compound; symmetry; case; functional; remark; result; experiment
Hf3VC4; I4/mmm; same cell size and shape as Hf3TaC4; PBEsol+DMFT; -; Sommerfeld coefficient γ 8.800 mJ/(mol K²); -
Ba2SnSbO6; Fm-3m; -; r2SCAN meta-GGA; -; "convex hull distance ΔE_hull 57 meV per atom; cohesive energy 5.00 eV atom⁻¹; N(E_F) 0.08 per eV per atom; band-structure Sommerfeld coefficient γ_band 1.9 mJ/(mol K²); D_calc 6.90 g/cc; E_form (SOC) -2.301 eV atom⁻¹"; -
Mn8Co; I4/mmm; -; PBEsol+DMFT; not the ground state; Sommerfeld coefficient γ 63.801 mJ/(mol K²); -
Ti2Ni3Cu2; C2/m; -; r2SCAN meta-GGA; -; "convex hull distance ΔE_hull 19 meV per atom; cohesive energy 4.76 eV atom⁻¹; N(E_F) 0.44 per eV per atom; band-structure Sommerfeld coefficient γ_band 7.28 mJ/(mol K²); D_calc 7.81 g/cc"; -
Y2Ga2Sn; P4/mbm; -; r2SCAN meta-GGA; -; "convex hull distance ΔE_hull 50 meV per atom; cohesive energy 4.19 eV atom⁻¹; N(E_F) 0.32 per eV per atom; band-structure Sommerfeld coefficient γ_band 3.80 mJ/(mol K²); D_calc 6.34 g/cc; E_form (SOC) -0.755 eV atom⁻¹"; -
BaLaAg2Sb2; P-3m1; -; r2SCAN+rVV10; -; "convex hull distance ΔE_hull 85 meV per atom; cohesive energy 3.95 eV atom⁻¹; N(E_F) 0.49 per eV per atom; band-structure Sommerfeld coefficient γ_band 6.90 mJ/(mol K²); D_calc 7.04 g/cc; E_form (SOC) -0.885 eV atom⁻¹"; -
Zr2Rh4Ir2B; I4/mmm; -; r2SCAN meta-GGA; -; "convex hull distance ΔE_hull 0.0 meV per atom; cohesive energy 6.85 eV atom⁻¹; N(E_F) 0.55 per eV per atom; band-structure Sommerfeld coefficient γ_band 11.79 mJ/(mol K²); D_calc 12.67 g/cc; E_form (SOC) -0.884 eV atom⁻¹"; -
Li2Cr3PaN6; C2/m; -; r2SCAN meta-GGA; -; "convex hull distance ΔE_hull 66 meV per atom; cohesive energy 5.06 eV atom⁻¹; N(E_F) 0.21 per eV per atom; band-structure Sommerfeld coefficient γ_band 6.0 mJ/(mol K²); D_calc 6.85 g/cc; E_form (SOC) -1.008 eV atom⁻¹"; -
Li2PaTiS4; P2/m; -; r2SCAN meta-GGA; -; "convex hull distance ΔE_hull 14 meV per atom; cohesive energy 4.94 eV atom⁻¹; N(E_F) 0.04 per eV per atom; band-structure Sommerfeld coefficient γ_band 0.72 mJ/(mol K²); D_calc 4.67 g/cc; E_form (SOC) -1.692 eV atom⁻¹"; -
Ca2HfRh4As3; P-4m2; -; r2SCAN meta-GGA; -; "convex hull distance ΔE_hull 79 meV per atom; cohesive energy 5.02 eV atom⁻¹; N(E_F) 0.39 per eV per atom; band-structure Sommerfeld coefficient γ_band 9.2 mJ/(mol K²); D_calc 8.14 g/cc; E_form (SOC) -0.928 eV atom⁻¹"; -
HfCoSi3; Cmmm; -; r2SCAN meta-GGA; -; "convex hull distance ΔE_hull 35 meV per atom; cohesive energy 5.57 eV atom⁻¹; N(E_F) 0.26 per eV per atom; band-structure Sommerfeld coefficient γ_band 3.05 mJ/(mol K²); D_calc 7.32 g/cc; E_form (SOC) -0.546 eV atom⁻¹"; -
NiRh3; I4/mmm; -; PBEsol+DMFT at 600 K with a fixed double counting; -; "percentage of magnetic-ion-derived states at the poorer edge of the DMFT gap E_g, reported as 0 if E_g is zero or set by a wide band 0.00 %; electronic heat capacity coefficient by DMFT 24.12 mJ/(mol K²)"; -
In0.12As0.38Te0.5 glass; -; -; r2SCAN+rVV10; a learned potential made the glass; "lattice vibrational entropy at 300 K 5.54 k_B per atom; E_ZPE 21.1 meV per atom"; -
MoRu3Ga2; P4/mmm; -; r2SCAN meta-GGA; -; "convex hull distance ΔE_hull 56 meV per atom; cohesive energy 5.28 eV atom⁻¹; N(E_F) 0.69 per eV per atom; band-structure Sommerfeld coefficient γ_band 9.78 mJ/(mol K²); D_calc 10.74 g/cc"; -
CoCrO4; Cmcm; -; r2SCAN+U; -; "average atomic volume at 300 K 12.04 Å³ per atom; density ρ at T = 300 K 4.02 g/cc; bulk modulus K_0 in the static approximation 73 GPa; 0 K bulk modulus 71 GPa; 300 K bulk modulus 70 GPa; isobaric heat capacity at 300 K 109.8 J/(mol K)"; "volume 11.92 Å³/atom (diffraction); CoCrO4 (phase not stated): density 4 g/cm³ (298 K)"
alpha-HIO3; -; -; r2SCAN+rVV10; -; "heat capacity at 50 K and constant volume 17.5 J/(mol K); heat capacity at 100 K and constant volume 39.0 J/(mol K); heat capacity at 200 K and constant volume 66.5 J/(mol K); heat capacity at 298 K and constant volume 82.5 J/(mol K); heat capacity at 600 K and constant volume 104.0 J/(mol K); heat capacity at 1000 K and constant volume 113.0 J/(mol K)"; -